tetragonal Mg1 Se4 Sn1 Tl2 (space group I-42m) / r²SCAN+rVV10 / electron mass (in the ab plane): 0.40 m_e / electron mass (along c): 0.42 m_e
orthorhombic B2 C2 Mg1 (space group Cmce) / diffusion Monte Carlo on cohesion (with LDA's fixed nodes) / cohesive energy by diffusion Monte Carlo: 5.96 eV per atom
tetragonal zirconium dioxide, Ruᵢ center / DD-RSH-CAM (remark: further charges may be stable) / transition level above valence band (+4/+3): 1.45 eV / transition level below conduction band (+4/+3): 5.21 eV / transition level above valence band (+3/+2): 2.70 eV / transition level below conduction band (+3/+2): 3.96 eV / transition level above valence band (+2/0): 5.00 eV / transition level below conduction band (+2/0): 1.66 eV
monoclinic Cd1 O12 Pu4 (space group C2/m) / r²SCAN+U / net magnetic moment: 0.6 μB per atom
zinc telluride (110) (F-43m)/germanium telluride (11-20) (R3m) heterojunction / r²SCAN+rVV10 with HSE06 band edges / conduction offset (film less substrate): 0.71 eV
half-Heusler ScAuSn / HSE06 hybrid DFT / calculated least direct gap: 1.72 eV
ZnCdSe2 (space group R3m) / B3PW91 / calculated smallest direct gap: 2.021 eV [experimental value: ZnCdSe2 (alloy, F-43m): band gap = 2.1 eV (experimental value quoted from Adachi's 2009 compilation)]
cubic Ba1 La3 Mn4 O12 (space group Im-3m) / r²SCAN+U / permittivity at 633 nm (ε1): 0.53 / permittivity at 633 nm (ε2): 3.5
orthorhombic Ba2 Cs1 F1 O6 Pu2 (space group Cmcm) / r²SCAN+rVV10 / bulk modulus: 94 GPa
TiTa3 (space group Fm-3m) / r2SCAN meta-GGA / largest atomic moment: 0.74 μB / magnetisation: 0.19 T / size of the spin polarisation at Fermi level: 3 % / lead of parallel spins over the best other order: 30 meV per magnetic atom
ThRu (space group Cmcm) / r2SCAN meta-GGA / plasma frequency: 4.22 eV / rms Fermi velocity: 5.12 ×10⁵ m/s / resistivity times mean free path: 15.3 ×10⁻¹⁶ Ω m² / lowest plasma frequency: 2.61 eV / highest plasma frequency: 4.89 eV / resistivity times mean free path along best axis: 11.1 ×10⁻¹⁶ Ω m²
Al-N glass (50 at.% N, balance Al), Ni(Al) center, mean over sites, Fermi level at the valence band's top, against fcc Ni and fcc Al / r2SCAN meta-GGA (remark: the same calculation in HSE06 failed its lab check in oxides; a learned potential made the glass) / formation energy (charge +1): 4.33 eV / formation energy (charge 0): 4.39 eV / formation energy (charge -1): 5.19 eV / formation energy (charge -2): 7.65 eV
hexagonal Hf1 Se1 (space group P6₃/mmc) / DFT (PBEsol) / resistivity from phonons at 300 K (in the basal plane): 24.53 μΩ cm / resistivity from phonons at 300 K (along c): 23.69 μΩ cm / electrons' mean free path at 300 K: 11.48 nm
monoclinic At2 Br3 Cs6 (space group C2/m) / r²SCAN+rVV10 / mean Bader charge (Cs): 0.77 e / mean Bader charge (At): -0.81 e / mean Bader charge (Br): -0.85 e
rhombohedral Al4 As4 Cd1 Se1 (space group R3m) / r2SCAN meta-GGA / shear modulus: 37 GPa / Young's modulus: 94 GPa
cubic Co1 Mg1 Sc4 (space group F-43m) / r2SCAN meta-GGA / electrons outside the atoms per formula unit: 0.52
tetragonal Co1 La1 Si3 (space group I4mm) / r2SCAN meta-GGA / plasma frequency: 3.83 eV / rms Fermi velocity: 5.03 ×10⁵ m/s / resistivity times mean free path: 17.9 ×10⁻¹⁶ Ω m² / lowest plasma frequency: 3.50 eV / highest plasma frequency: 3.98 eV / resistivity times mean free path along best axis: 17.4 ×10⁻¹⁶ Ω m²
rhombohedral BTO, +1.5% uniaxial strain along [11-20] / BEEF-vdW / volume: 14 Å³ per atom [experimental value: unstrained BaTiO3 (R3m): volume = 12.84 Å³/atom (diffraction)]
cubic Pd1 Se1 Sn1 (110) (space group P2₁3) / r2SCAN meta-GGA / work function: 5.1 eV
triclinic Ba2 H2 O34 Pd1 S10 (space group P-1) / r2SCAN meta-GGA / volume: 14 Å³ per atom
Na2ZnSnS4 (space group I-42m) / DFT (PBEsol) / mean electron effective mass: 0.25 electron masses
SrZnV2O7 (space group P21/c), (100) surface, ending in O over O and SrZnVO2 / r2SCAN meta-GGA / filled surface states above valence top: 0.17 eV / tensile surface stress averaged over directions: 0.1 N/m
monoclinic Ga1 Hf1 Zn1 (space group C2/m) / r2SCAN meta-GGA / interband ε2 (0.5 eV): 38 / interband ε2 (0.75 eV): 30 / interband ε2 (1 eV): 28 / interband ε2 (1.25 eV): 22 / interband ε2 (1.5 eV): 18 / interband ε2 (2 eV): 18
trigonal Al1 Ca1 F6 In1 (space group P312) / r2SCAN meta-GGA (remark: without LO-TO splitting) / highest zone-center phonon frequency: 560 cm⁻¹
orthorhombic In1 La4 N1 (space group Cmcm) / r2SCAN meta-GGA / electrons per atom (filled shells, In 5p): 2.2 / band centre from the Fermi level (filled shells, In 5p): -1.29 eV / electrons per atom (filled shells, N 2p): 3.8 / band centre from the Fermi level (filled shells, N 2p): -3.26 eV
Ta₃B₂(100) (P4/mbm) on top of zinc telluride (110) (F-43m) / r²SCAN+rVV10 (remark: this method failed a lab check: work of separation) / work of separation: 2.14 J/m²
orthorhombic Au2 Si1 Y1 (space group Cmcm) / r2SCAN meta-GGA / permittivity at 633 nm (ε1): 10 / permittivity at 633 nm (ε2): 19
cubic ordered In₀.₇₅Al₀.₂₅As (space group P-43m), V(As) center / the study of a defect in DD-RSH-CAM (with r²SCAN+rVV10's lattice and size correction) / defect's acceptor level by DD-RSH-CAM, above the valence-band top: 1.01 eV / distance of the anion vacancy's deepest level from a band edge, by DD-RSH-CAM: 0.13 eV / defect's donor level by DD-RSH-CAM, below the conduction-band bottom: 0.13 eV
trigonal Br6 Li1 Os1 Rb1 (space group P312) / r²SCAN+rVV10 / distance to the next valence band of its spin: 0.42 eV
monoclinic C1 N3 Nb4 (space group Pm) / HISS+SOC / density of states within about 0.2 eV of the Fermi level: 0.293 states/eV per atom
c-indium(III) oxide, Mo(In)-V(In) complex / r2SCAN meta-GGA / metastable transition level above valence band (+2/+1): 0.28 eV / metastable transition level above valence band (+1/0): 0.38 eV
LaPdZn (space group P-62m) / r2SCAN meta-GGA / states at the Fermi level per eV per atom of its element (La 5d): 1.01 / states at the Fermi level per eV per atom of its element (La 4f): 0.14 / states at the Fermi level per eV per atom of its element (Pd 4d): 0.13 / states at the Fermi level per eV per atom of its element (Zn 3d): 0.007